Crystal, Space group, System, Theory, Remark, Result, experiment
V2PdAu, P4/mmm, -, DFT-LDA, -, elastic constant C13 173.3 GPa; elastic constant C33 330.2 GPa; elastic constant C44 135.5 GPa; Poisson's ratio (Hill average) 0.311; longitudinal speed of sound in a polycrystal 5.485 km/s; transverse speed of sound in a polycrystal 2.871 km/s, -
YPtSi, P-6m2, -, r2SCAN meta-GGA, -, mean Bader basin volume (Y) 14.8 Å³; mean Bader basin volume (Pt) 27.9 Å³; mean Bader basin volume (Si) 17.1 Å³, -
Sc8P3Te4Se, R-3m, -, r2SCAN meta-GGA, -, elastic constant (C11) 151 GPa; elastic constant (C12) 39.4 GPa; elastic constant (C13) 51.6 GPa; elastic constant (C33) 142 GPa; elastic constant (C44) 62.6 GPa; elastic constant (C14) -15.9 GPa, -
LaV3SiBi, R-3m, -, r2SCAN meta-GGA, -, theoretical band gap 0.00 eV, -
BiMgVO5, P2_1/c, -, r2SCAN meta-GGA, -, mean phonon frequency (Bi) 106 cm-1; mean phonon frequency (Mg) 307 cm-1; mean phonon frequency (V) 422 cm-1; mean phonon frequency (O) 423 cm-1, -
KBiBeF6, P2_1/m, -, r2SCAN meta-GGA, -, theoretical least direct gap 6.15 eV; theoretical band gap with spin-orbit coupling 4.95 eV, -
Ca2Ag5, Ibam, -, r2SCAN meta-GGA, -, formation energy -0.21 eV per atom, -
WC-type niobium nitride, -, -, AM05, -, lowest optical phonon at the zone centre (negative if imaginary) 530.3 cm⁻¹, -
MgSiAsP, I2_12_12_1, "C-for-P substitution (C_P), defect formation energy minimized over growth conditions", r²SCAN with HSE06 band edges, -, formation energy with Fermi level at valence band top (charge +1) 3.26 eV; formation energy with Fermi level at valence band top (charge 0) 3.09 eV; formation energy with Fermi level at valence band top (charge -1) 3.23 eV, -
cubic TaIr3(110) deposited on tetragonal ZnSiAs2(110), -, -, r²SCAN+rVV10 with HSE06 band edges, this method failed a lab check: a barrier's change between two metals on one substrate, electron barrier 1.27 eV; hole barrier 0.426 eV, -
B1 cadmium sulphide, -, -, vdW-DF-C09, without LO-TO splitting, highest zone-center phonon frequency 156 cm⁻¹, "CdS (F-43m): highest zone-centre phonon = 246 cm⁻¹ (film, 4.1 nm, 100 K, in situ resonant Raman)"
Al2Se2S, Cm, -, r²SCAN+rVV10, -, hole mass (harmonic mean over directions) 0.900 m_e, -
Sc5NS4, I4/m, -, r2SCAN meta-GGA, -, elastic constant (C11) 207 GPa; elastic constant (C12) 61.1 GPa; elastic constant (C13) 41.2 GPa; elastic constant (C33) 256 GPa; elastic constant (C44) 57.7 GPa; elastic constant (C66) 57.7 GPa, -
Co2IrO6, P4_2/mnm, -, r²SCAN+U, -, electron mass (in the ab plane) 3.7 m_e; electron mass (along c) 2.2 m_e, -
Sc2VO4, C2/m, -, r²SCAN+U, -, density 4.13 g/cm³; energy above competing phases 54 meV/atom, -
orthorhombic dicalcium silicide, -, -, r2SCAN meta-GGA, -, hole mass (along a) 0.23 m_e; hole mass (along c) 1.8 m_e; hole mass (along b) 2.0 m_e, -
Sr2IrInN, P4/mmm, -, r2SCAN meta-GGA, -, bulk modulus 68 GPa, -
V2MoFe, P4/mmm, -, r2SCAN meta-GGA, -, interband ε2 (3 eV) 22; interband ε2 (5 eV) 12, -
zinc-blende SiGe, -, "P-for-Si substitution next to a C-for-Si substitution (P_Si–C_Si), alloy in an ordered configuration", r2SCAN meta-GGA, C_Si–P_Si(+1) can rearrange into a lower defect; C_Si–P_Si(0) can rearrange into a lower defect; at or just beyond a band edge in HSE06, transition level above valence band (+1/0) 0.74 eV, -
Ni2ZrGa, P6_3/mmc, -, r2SCAN meta-GGA, -, interband ε2 (0.5 eV) 21; interband ε2 (0.75 eV) 36; interband ε2 (1 eV) 21; interband ε2 (1.25 eV) 17; interband ε2 (1.5 eV) 16; interband ε2 (2 eV) 12, -
SrZnOS (strontium zinc oxysulfide), Cmc2_1, -, r²SCAN + spin-orbit coupling, -, valence spin splitting 0.00 meV; conduction spin splitting 0.00 meV, -
HfSiO4, I41/amd, F on O's site next to N on O's site, HSE06 hybrid DFT, F_O–N_O(+5) may not be converged; the host may rearrange around F_O–N_O(+5), transition level above valence band (+5/+3) 0.48 eV; transition level below conduction band (+5/+3) 6.76 eV, -
Y2CoPt3Al4, P-4m2, -, r2SCAN meta-GGA, -, field gradient Vzz (Y) 3.21 ×10²¹ V/m²; field gradient's asymmetry (Y) 0.08; field gradient's asymmetry (Co) 0.00, -
TaPt2Zn, P4/mmm, -, r2SCAN meta-GGA, "metallic, and in good metals electrons carry most of the heat", bulk over shear modulus 2.26; longitudinal sound speed 4.49 km/s; transverse sound speed 2.37 km/s; mean sound speed 2.65 km/s; Debye temperature 318 K; minimum lattice thermal conductivity 0.84 W/(m K), -
RbNa2PuI6, R3, -, r²SCAN+U, -, "sizes of spin moments (with spin-orbit coupling, Pu) 4.76 μB; net spin moment (with spin-orbit coupling) 4.86 μB per formula unit", -
HgH2SeBr2, Cmc21, -, r²SCAN+rVV10, -, formation energy -0.27 eV per atom, -
ZrNiSi, P2_1/m, -, r2SCAN meta-GGA, -, states at the Fermi level 0.32 per eV per atom, -
La3In/CdS(000-1) contact, -, -, r2SCAN meta-GGA, -, interface energy -3.74 J/m², -
ErPtF7, P21/c, -, r2SCAN meta-GGA, -, mean Bader charge (Er) 2.42 e; mean Bader charge (Pt) 2.11 e; mean Bader charge (F) -0.65 e, -
CoIr2In3, P-3m1, -, MS1, -, density of states within about 0.2 eV of the Fermi level 0.374 states/eV per atom; spin polarisation near the Fermi level 33.94 %; largest spin moment on one atom 1.588 μB, -
InICl2, P-1, -, r²SCAN+rVV10, -, energy above hull 9 meV/atom; cohesive energy 2.85 eV/atom; density 4.11 g/cm³; formation energy with spin-orbit coupling -1.165 eV/atom, -
SrPdCuGa2, I-4m2, -, r2SCAN meta-GGA, -, unscreened plasma energy of free electrons 5.53 eV; least unscreened plasma energy over polarisations 5.25 eV; lowest plasmon 12.39 eV; plasmonic quality −ε1/ε2 at 633 nm 0.77; sunlight absorbed by an opaque piece 30 %; daylight through a 10 nm film 37 %, -